Calculated properties

CuSiO$_{3}$ (Cmc2$_{1}$)
functional: r²SCAN+U
calculated electronic band gap: 2.29 eV
lab value: CuSiO3 (dehydrated dioptase, R-3): band gap 3.52 eV (powder, 300 K, UV-VIS reflectance)

monolayer GeSe on MoSi2(110)
functional: r²SCAN+rVV10
unrelaxed work of separation W$_{sep}$: 1.40 J/m^2
interlayer distance: 2.69 Å
WF of the contact: 4.13 eV
E$_{vac}$(with sheet) − E$_{vac}$(without sheet): 0.0603 eV

BiPdSbO$_{6}$ (P312)
functional: r²SCAN with spin–orbit coupling
remark: The undoped crystal's own electrons and holes change the coefficient by 10 μV/K or more up to 10¹⁹ per cm³ at 900 K, and the second set's often at heavier doping and lower temperature too. Those values hang on the gap, and on giving electrons and holes the same relaxation time. r2SCAN usually makes a gap too narrow. HSE06 gives these bands a gap of 1.62 eV
S (undoped, 600 K): -434 μV/K
S (undoped, 900 K): -299 μV/K

C$_{9}$H$_{3}$FMn$_{2}$O$_{6}$ (C2/c)
functional: r²SCAN+rVV10
band gap pressure coefficient: -164 meV/GPa
calculated hydrostatic deformation potential of the gap (dE_g/dlnV): 4.63 eV
calculated direct-gap volume deformation potential a$_{V}$: 4.59 eV
slope of ln(magnetic moment) vs. ln(volume): 0.04
bulk modulus B: 28.3 GPa

MgB (Fmmm)
functional: r2SCAN meta-GGA
number of electrons in occupied 2p states per B atom: 3.0
E$_{F}$-referenced center of mass of the occupied B 2p partial DOS: -4.15 eV

LaPtGa2Si (I4mm)
functional: r2SCAN meta-GGA
imaginary dielectric function ε$_{2}$ (interband only) at 3 eV: 14
imaginary dielectric function ε$_{2}$ (interband only) at 5 eV: 8.1

CClF$_{3}$ (Cmc2$_{1}$)
functional: r²SCAN+rVV10
K/G: 1.92
speed of longitudinal sound waves: 2.59 km/s
transverse acoustic velocity: 1.44 km/s
average sound speed v$_{avg}$: 1.60 km/s
Debye temperature: 192 K
amorphous limit of the lattice thermal conductivity: 0.49 W/(m K)

Mo$_{2}$VSi$_{2}$ (P4/mbm), -2.4% isotropic strain within the (001) plane
functional: TM
electronic density of states near the Fermi level (within about 0.2 eV): 0.802 states/eV per atom

ZrNbCu2Sn4 (P4mm)
functional: r2SCAN meta-GGA
N(E$_{F}$) with SOC: 0.24 per eV per atom

Ca2Cu2In (C2/c)
functional: r2SCAN meta-GGA
Bader volume averaged over Ca sites: 15.1 Å³
Bader volume averaged over Cu sites: 23.8 Å³
Bader volume averaged over In sites: 33.5 Å³

CaLaPdZn (F-43m)
functional: revTPSS
V/N: 23.4 Å3/atom

TlPuO3(SeO3) (P1)
functional: r²SCAN+U
ΔE$_{hull}$: 240 meV/atom
D$_{calc}$: 6.18 g/cm3

BiPS$_{4}$ (Ibca), Sn$_{\mathrm{Bi}}$, 8e site (0, 0.25, 0.11)
functional: r²SCAN+rVV10 with HSE06 band edges
(+/−) thermodynamic transition level above the valence band edge: 1.06 eV
(+/−) thermodynamic transition level below the conduction band edge: 1.22 eV

SrLa$_{2}$Ni (R3m)
functional: r2SCAN meta-GGA
net magnetization: 0.052 T

SrGa$_{2}$O$_{4}$ (P2$_{1}$/c), La$_{\mathrm{Sr}}$, Wyckoff site 4e at 0.2, 0.15, 0.2, growth conditions giving the lowest defect formation energy
functional: r²SCAN with HSE06 band edges
energy of formation for net charge +1 with the electron chemical potential at the VBM: -3.16 eV
energy of formation for net charge 0 with the electron chemical potential at the VBM: 1.33 eV

Sr$_{2}$Mg(BO$_{3}$)$_{2}$ (R-3m)
functional: r2SCAN meta-GGA
O-site V$_{zz}$: -5.94 ×10²¹ V/m²
EFG asymmetry parameter η at the O site: 0.67
abs(C$_{Q}$) for O: 3.68 MHz
highest ν$_{NQR}$(O): 1.03 MHz